Calculated properties

Crystal & Space group & Method & Remark & Result & experimental value \\
\hline
cadmium(II) telluride & - & rVV10 & without LO-TO splitting & highest-frequency Γ mode without LO–TO splitting 133 cm⁻¹ & highest zone-centre phonon 141 cm⁻¹ (Raman scattering) \\
NiO₆SrTe & No. 149 & DFT-HSE06 & - & ΔH_f -1.53 eV atom⁻¹ & - \\
AsSc₃Se & No. 11 & DFT-r2SCAN & - & second-order elastic constant C44 48.6 GPa; second-order elastic constant C55 19.8 GPa; second-order elastic constant C66 74.1 GPa; second-order elastic constant C15 5.0 GPa; second-order elastic constant C25 3.5 GPa; second-order elastic constant C35 2.6 GPa & - \\
Co₁₂P₇Zr₂ & No. 174 & DFT-r2SCAN & - & volume per atom 11.4 Å^3/atom & - \\